First-principles data

Compound	Space group	Case	Method	Result	experiment
V3Mo4	I4/mmm	+0.75% biaxial strain in the (110) plane	r²SCAN	unit-cell edge length a 3.076 Å; c-axis lattice parameter 21.67 Å; mass density 8.690 g/cm3; average distance from each atom to its closest neighbor 2.651 Å; distance from vanadium to the closest atom in its first coordination shell 2.643 Å; maximum first-shell bond length around vanadium 2.693 Å	-
C7H11NO4	P21	pressurized to 4 GPa	r2SCAN+D3(BJ)	unit-cell edge length a 4.269 Å; cell parameter along the b axis 14.25 Å; c-axis lattice parameter 5.178 Å; mass density 1.837 g/cm3; average distance from each atom to its closest neighbor 1.084 Å; distance from nitrogen to the closest atom in its first coordination shell 1.328 Å	-
O5S2Sm2Ti2	I4/mmm	-	DFT-LDA	unit-cell edge length a 3.769 Å; c-axis lattice parameter 22.643 Å	a = 3.819, c = 22.964 Å (diffraction)
chalcopyrite AgInS2	I-42d	-	r²SCAN	unit-cell edge length a 5.897 Å; c-axis lattice parameter 11.328 Å	a = 5.88, c = 11.2 Å (chalcopyrite)